First-principles data

Compound	Space group	Case	Method	Cell volume per atom [Å³ per atom]	expt.
Sc2Sn3	Fdd2, no. 43	-	DFT-r2SCAN	23.2	-
SiO2	C2, no. 5	-0.75% axial strain in the [100] direction	DFT (LDA)	16.3	unstrained SiO2 (P3121): volume = 12.62 Å³/atom (diffraction)
K4Mg3Cl10	I4/mmm, no. 139	-	r2SCAN+rVV10	25.1	-
KHgP3O9	P212121, no. 19	-	DFT-r2SCAN	14.0	volume = 13.96 Å³/atom (diffraction)
TlK2InCl4	P2/m, no. 10	-	DFT-PBEsol	31.0	-
TaH2	Fm-3m, no. 225	-	DFT-r2SCAN	7.7	-
Sr2HfMoO6	Fm-3m, no. 225	-	rMS-RPBEl	13.5	-
La5Au2Zn	I4/mcm, no. 140	-	DFT-r2SCAN	29.5	-
IrPt6Ag	P4/mmm	-	DFT-PBEsol	15.0	-
Cs3RbS2	P-4m2, no. 115	at 1 GPa	MS2	41.1	-
TiTe2	Pbcn, no. 60	-	DFT (LDA)	25.7	TiTe2 (P-3m1): volume = 26.76 Å³/atom (diffraction)
Ca2Bi2O5	P-1, no. 2	-	DFT-r2SCAN	16.6	-
La4Co3O10	P21/c, no. 14	-	r2SCAN+U	12.4	-
MgZnGaAl2	I4mm, no. 107	-	DFT-r2SCAN	18.0	-
PbZrS3	Pm-3m, no. 221	-	DFT (LDA)	23.6	PbZrS3 (Pnma): volume = 23.63 Å³/atom (diffraction)
Nb6Ni16Si7 G phase	-	-	DFT-r2SCAN	12.0	-